Calculated properties

r2SCAN gives Ca2Pd6P [C2/m] an average interband contribution to Im(ε) in the 800–2500 nm range of 32.
HSE06 predicts that Sr3FeRhO6 [R-3c] has a magnitude of the largest Fe magnetic moment within atomic spheres of 4.01 μ_B and a magnitude of the largest O magnetic moment within atomic spheres of 0.12 μ_B.
r²SCAN shifted to the HSE06 gap with spin–orbit coupling predicts that LiNpO8Ti2 [C2/m, no. 12] has a refractive index in the long-wavelength limit of 2.31, a high-frequency relative permittivity of 5.36, a refractive index at 589 nm of 2.46, a birefringence in the long-wavelength limit of 0.130, a birefringence at 589 nm of 0.166 and a photon energy hν at the 1 per micron onset of direct absorption of 2.49 eV.
r²SCAN with HSE06 band edges gives a fluorine dopant on a sulfur site (FS) in InS6Sc3 [R3, no. 146] (9b lattice site, (x, y, z) = (0.0, 0.69, 0.6), growth limit where this defect forms most easily) (remark: further charges may be stable) an E_form (E_F at midgap) of 0.41 eV.
HSE06 gives zircon-type CrEuO4 a calculated minimum direct energy gap of 0.92 eV.
HSE06 predicts that a tellurium vacancy (VTe) in ordered Mg0.5Cd0.5Te [R3m, no. 160] (Wyckoff position 3a (0, 0, 0.88)) has an E(2+/0) - E_VBM of 1.24 eV, an E_CBM - E(2+/0) of 0.98 eV, an acceptor ionization energy (0/-) of 1.94 eV, an E_CBM - E(0/-) of 0.28 eV, an E(-/2-) - E_VBM of 1.96 eV and an E_CBM - E(-/2-) of 0.25 eV.
PBEsol predicts that AsBa4Cl5 [Immm, no. 71] has a formation energy per atom of -2.3 eV per atom.
OFR2 predicts that Ga3NiSr [I4mm, no. 107] has a formation energy per atom of -0.5 eV per atom.
PBEsol gives GeTa2 [I4/mmm, no. 139] (using the Ta2Sn cell parameters) a lowest zone-center optical phonon frequency (negative if imaginary) of 131.1 cm⁻¹.
r2SCAN gives In3N2P [P3m1] (+2% uniaxial strain along [11-20]) a lowest zone-center optical phonon frequency (negative if imaginary) of 36.51 cm⁻¹.
When Na2S (antifluorite, Fm-3m) is measured, the bulk modulus is 49.4 GPa. r2SCAN gives anticotunnite Na2S a band-gap shift per unit pressure of 112 meV/GPa, a calculated band gap volume deformation potential of -3.47 eV, a calculated change in the smallest direct energy gap per unit volumetric strain of -3.47 eV and a B of 30.9 GPa.
LDA gives Ag2BeSSiTe3 [P1, no. 1] a calculated direct band gap of 1.032 eV.
r2SCAN gives AcO5TaZn [C2/c, no. 15] an atomic volume of 14 Å³/atom.
r2SCAN gives the (01-18) surface of HgGaSbTe [R3m] a γ_surf of 0.3 J/m^2.
r2SCAN gives Ge4Pd2Pt [C2/m, no. 12] a N(E_F) with SOC of 0.34 per eV per atom.
r²SCAN with HSE06 band edges predicts that a titanium dopant on an aluminum site (TiAl) in Al3Ca3NbO14Si2 [P321, no. 150] has an E(+/0) - E_VBM of 4.45 eV, a donor ionization energy (+/0) of 1.14 eV and an acceptor ionization energy (0/-) of 4.87 eV.
r2SCAN gives Rb4U3SnO12 [Im-3m] a d_NN(U–O) of 1.94 angstrom, a d_NN(Sn–O) of 2.42 angstrom and a d_NN(Rb–O) of 3.09 angstrom.
PBEsol predicts that AgBr5ClCs2Sn [I4mm, no. 107] has an elastic modulus C33 of 49.87 GPa, an elastic modulus C44 of 9.80 GPa, a Voigt-Reuss-Hill Poisson ratio ν_VRH of 0.323, a longitudinal sound velocity v_l (polycrystalline) of 3.073 km s⁻¹, a transverse sound velocity v_t of the polycrystalline aggregate of 1.570 km s⁻¹ and a Debye temperature from elastic constants of 164.1 K.
r²SCAN with HSE06 band edges predicts that a tantalum dopant on a zirconium site (TaZr) in monoclinic O2Zr [P21/c, no. 14] (at the chemical potential limit most favorable to the defect) (remark: further charges may be stable) has a defect formation energy ΔH_D,q (q = +1, E_F = E_V) of -3.78 eV and a defect formation energy ΔH_D,q (q = -1, E_F = E_V) of 5.82 eV.
r2SCAN gives the MgZn2-type CeOs2(10-10) surface (film thickness 9.2 Å) a γ_surf of 2.2 J/m^2.
r2SCAN gives ClEu2H3 [P-3m1, no. 164] a fully spin-polarised energy range at the top of the valence band of 2.14 eV and an E_CBM(opposite spin) − E_CBM of 0.36 eV.
Experiment gives F2HMn2O3P (Pnma) a volume of 11.86 Å³/atom (100 K, diffraction). r²SCAN+U gives F2HMn2O3P [Pnma, no. 62] an atomic volume of 12 Å³/atom.
r2SCAN gives Mn3Nb3Si2Zn [P-62c, no. 190] a magnetization M of 0.9 μB/atom.
HSE06 gives C40H34N4 [P-1, no. 2] a calculated VBM–CBM gap of 1.8 eV.
r²SCAN with spin–orbit coupling predicts that As3Mn4Rh2 [Amm2, no. 38] has a magnetization due to electron spin of 0.73 T.
r²SCAN+rVV10 with HSE06 band edges predicts that P-4m2 HgCdTe2(001) [zincblende (100)] on Pnma YF3(010) has a ΔE_v (HgCdTe2 relative to YF3) of 5.73 eV and a ΔE_c (HgCdTe2 relative to YF3) of -4.15 eV.
rVV10 gives I6LuSb [C2, no. 5] (+2% equibiaxial strain in (001), other strain components zero) an energy relative to the unstrained structure of 3.567 meV per atom and an avg. in-plane stress (+ = tension) of 0.646 GPa.
r²SCAN with HSE06 band edges predicts that a nitrogen dopant on an antimony site (NSb) in AlHf2Pd2Sb [I-42d, no. 122] (at the chemical potential limit most favorable to the defect) (remark: further charges may be stable) has a defect formation energy ΔH_D,q (q = -1, E_F = E_V) of 6.05 eV and a defect formation energy ΔH_D,q (q = -2, E_F = E_V) of 6.81 eV.
r2SCAN gives the BaCaCoN2(001) surface [C2/m, no. 12] (outermost layer Ba, subsurface N) (remark: The ionisation energy lies outside the usual range, so it may be wrong) a perpendicular relaxation of the outermost barium atoms away from the slab's central plane of -0.03 angstrom.
PET-OMat-S (machine-learned potential) gives Mn8TiV3 [P-4m2, no. 115] a formation energy per atom of -0.2 eV per atom.
r2SCAN gives GeHfO4 [P21212, no. 18] a ρ_calc of 8.162 g/cm³, a mean distance to the closest neighbouring atom of 1.911 angstrom, a lattice constant a of 4.623 angstrom, a lattice constant b of 5.025 angstrom, a lattice constant c of 5.519 angstrom and a mean bond length between the Hf site and its 6 nearest neighbours of 2.075 angstrom.
r2SCAN gives AgAu2Sc [Pmmn, no. 59] an imaginary part of the dielectric constant due to interband transitions at 3 eV of 6.8 and an imaginary part of the dielectric constant due to interband transitions at 5 eV of 8.8.